formula & space group & case & theory & remark & result & experiment \\
\hline
cubic YbNi4Au & F-43m, #216 & - & r²SCAN & - & density 12.3 g/cm^3 & - \\
diamond (carbon) & - & substitutional magnesium dopant (MgC) & HSE & - & zero-phonon line for hole capture in charge state -2 3.00 eV; average phonon energy for hole capture in charge state -2 140 meV & - \\
trigonal InNbSeS & P3m1, #156 & - & r²SCAN & - & dip position in the reflection spectrum 720 nm; R at the reflectance dip 32 % & - \\
chalcopyrite-ordered In0.5Ga0.5As & - & - & r2SCAN + spin-orbit coupling & The undoped crystal's own electrons and holes change the coefficient by 10 μV/K or more up to 10¹⁸ per cm³ at 600 K and up to 10¹⁹ at 900 K, and the second set's often at heavier doping and lower temperature too. Those values, of which some even have their sign reversed, hang on the gap, and on giving electrons and holes the same relaxation time. r2SCAN usually makes a gap too narrow. HSE06 gives these bands a gap of 0.80 eV & intrinsic Seebeck coefficient along the a axis at 300 K -602 μV K⁻¹; intrinsic Seebeck coefficient along the a axis at 600 K -288 μV K⁻¹; intrinsic Seebeck coefficient along the a axis at 900 K -186 μV K⁻¹; undoped thermopower at 300 K with ∇T along c -599 μV K⁻¹; undoped thermopower at 600 K with ∇T along c -285 μV K⁻¹; undoped thermopower at 900 K with ∇T along c -184 μV K⁻¹ & - \\
trigonal SrNbVO6 & P3, #143 & - & HSE & - & high-frequency relative permittivity 4.03; index of refraction 2.01; optical anisotropy Δn 0.404; reflectivity below the band gap 0.112; electronic contribution to the polarizability 14.8 Å³ per formula unit & - \\
monoclinic Ca3AgSn3 & C2/m, #12 & - & r²SCAN & - & density 4.95 g/cm^3; energy relative to competing phases -2 meV per atom; cohesion energy 3.37 eV atom⁻¹; N(E_F) 0.24 per eV per atom & - \\
rhombohedral Tm2GeI2 & R-3m, #166 & - & r2SCAN+rVV10 & - & normalized first moment of the occupied I 5p projected density of states about the VBM -3.63 eV & - \\
Im-3m W (110) deposited on P6/mmm LaCu2 (0001) & - & - & r2SCAN+rVV10 & - & work of separation 3.97 J/m2; smallest cross-interface atomic separation 2.49 angstrom; work function difference (W minus LaCu2) 0.785 eV & - \\
aluminum lanthanum boron silicon oxynitride glass (La/(Al+La+B+Si) = 0.23, B/(Al+La+B+Si) = 0.16, Si/(Al+La+B+Si) = 0.13, N/(N+O) = 0.31) & - & - & r2SCAN+rVV10 & a learned potential made the glass & harmonic lattice specific heat C_V at 500 K 0.682 J/g·K; harmonic lattice specific heat C_V at 600 K 0.719 J/g·K & - \\
Pd3Cu2Ag & P4/mmm & - & r²SCAN & - & shear modulus G 39.6 GPa; modulus of elasticity 110 GPa; Poisson's ratio 0.39; density 10.8 g/cm^3; bulk modulus 160 GPa; elastic anisotropy index Aᵁ 5.9 & - \\
Li3Co2H9 & P63/mmc & - & r²SCAN & - & m_e* in the ab plane 2.6 m₀; electron mass parallel to the c-axis 0.85 m₀ & - \\
C7H10N2 & P21/c & C vacancy, site 4e at 0.24 0.66 0.52, in equilibrium with the phases into which the crystal would decompose & r2SCAN+rVV10 with HSE06 band edges & further charges may be stable; From another starting structure this defect rearranged the whole cell, so a lower form exists, its energies are upper limits, and its levels may be wrong & formation energy E_f of the defect with charge +1 for a Fermi level at the top of the valence band 0.35 eV; formation energy E_f of the defect with charge 0 for a Fermi level at the top of the valence band 0.70 eV & - \\
rhombohedral Co3Ir2 & R-3m, #166 & - & r²SCAN & - & site-resolved magnetic moment (Ir) 0.49 μ_B & - \\
PdP2 & Pa-3 & at 300 K & r²SCAN & - & median mean free path of heat carriers 200 nm; median v_g of heat-carrying phonons 3.6 km s⁻¹; thermal-conductivity-weighted median phonon lifetime 48 ps & - \\
triclinic Rb2USi4O12 & P-1, #2 & 300 K & r²SCAN & - & median v_g of heat-carrying phonons 1.3 km s⁻¹ & - \\
trigonal TlTmSnBr6 & P312, #149 & - & r2SCAN+rVV10 & - & CBM effective mass 1.30 m₀ & - \\
orthorhombic zirconia (ZrO2) & Pbca, #61 & - & r²SCAN & - & bulk modulus B_0 181 GPa & bulk modulus 290 GPa (OI) \\
SrGeF6 & Fm-3m & electrons & HSE06 + spin-orbit coupling & - & Seebeck coefficient at 300 K and a carrier concentration of 1e+18 cm⁻³ -430 μV K⁻¹; Seebeck coefficient at 300 K and a carrier concentration of 1e+19 cm⁻³ -238 μV K⁻¹; Seebeck coefficient at 300 K and a carrier concentration of 1e+20 cm⁻³ -83 μV K⁻¹ & - \\
rhombohedral La2YCu2Al7 & R-3m, #166 & - & r²SCAN & - & DOS(E_F) 0.39 per eV per atom & - \\
monoclinic Sr2TaN3 & C2/c, #15 & - & the Bethe-Salpeter equation (on r2SCAN's bands, from G0W0's gap) & - & calculated excitation energy of the lowest bright exciton (using the G0W0 quasiparticle gap) 3.50 eV & - \\
glassy Ni0.68Ta0.05Si0.27 & - & - & r²SCAN & a learned potential made the glass & ρ_KG(300 K) 149 micro-ohm cm & - \\
cubic SrAuSi & P2_13, #198 & - & r²SCAN & - & imaginary part of the dielectric constant due to interband transitions at 0.5 eV 40; imaginary part of the dielectric constant due to interband transitions at 0.75 eV 52; imaginary part of the dielectric constant due to interband transitions at 1 eV 28; imaginary part of the dielectric constant due to interband transitions at 1.25 eV 17; imaginary part of the dielectric constant due to interband transitions at 1.5 eV 21; imaginary part of the dielectric constant due to interband transitions at 2 eV 13 & - \\
hexagonal Li2O2 & P63/mmc & - & HSE & - & calculated band gap 4.44 eV & optical gap 3.0 eV (powder, 295 K, UV/Vis diffuse reflectance) \\
monoclinic potassium terephthalate (C8H4K2O4) & P2_1/c, #14 & - & r2SCAN+rVV10 & - & electron m* (∥ b) 3.6 m₀; electron mass parallel to the c-axis 7.4 m₀; effective mass of electrons normal to the (100) plane 48 m₀ & - \\
orthorhombic ordered MgNi2As0.5P1.5 & Amm2, #38 & - & PET-OMat-S (machine-learned potential) & doubtful: the cell and its end members may not have kept one structure & energy relative to the composition-weighted average of MgNi2P2 and MgNi2As2 in their I4/mmm forms 7.365 meV per atom & - \\
P63/mmc C(0001) on P63/m Sr3GaN3(0001) & - & - & r2SCAN+rVV10 & this method failed a lab check: work of separation & work of separation 0.417 J/m2 & - \\
Sc3CuN & Imma & - & r²SCAN & - & real part of the relative permittivity at 633 nm 5.5; imaginary part of the dielectric function at 633 nm 13 & - \\
2H-NbS2 & P63/mmc & - & r2SCAN+rVV10 & - & E_exfol 22.88 meV/Å^2 & - \\
cubic Ba4LaZr3O12 & Im-3m, #229 & - & r²SCAN & - & orbital-resolved DOS at E_F for Ba 5d (eV⁻¹ per Ba atom) 0.011; orbital-resolved DOS at E_F for La 5d (eV⁻¹ per La atom) 0.015; orbital-resolved DOS at E_F for La 4f (eV⁻¹ per La atom) 0.055; orbital-resolved DOS at E_F for Zr 4d (eV⁻¹ per Zr atom) 0.006; orbital-resolved DOS at E_F for O 2p (eV⁻¹ per O atom) 0.34 & - \\
trigonal Bi3AuSe2 & P-3m1, #164 & - & r2SCAN+rVV10 & - & Se 4p PDOS per atom integrated over occupied states 4.5; centroid of the occupied Se 4p PDOS (E_F = 0) -2.64 eV & - \\
orthorhombic LaAu3Al2 & Cmmm, #65 & - & r²SCAN & - & DOS(E_F) 0.42 per eV per atom & - \\
rhombohedral bismuth sulfide (Bi2S3) & R-3c, #167 & conduction electrons & r2SCAN + spin-orbit coupling & The undoped crystal's own electrons and holes change the coefficient by 10 μV/K or more up to 10¹⁸ per cm³ at 600 K and up to 10¹⁹ at 900 K, and the second set's often at heavier doping and lower temperature too. Those values, of which some even have their sign reversed, hang on the gap, and on giving electrons and holes the same relaxation time. r2SCAN usually makes a gap too narrow. HSE06 gives these bands a gap of 0.86 eV & Seebeck coefficient at 300 K and a carrier concentration of 1e+18 cm⁻³ -616 μV K⁻¹; Seebeck coefficient at 300 K and a carrier concentration of 1e+19 cm⁻³ -418 μV K⁻¹; Seebeck coefficient at 300 K and a carrier concentration of 1e+20 cm⁻³ -226 μV K⁻¹; Seebeck coefficient at 300 K and a carrier concentration of 1e+21 cm⁻³ -71 μV K⁻¹ & - \\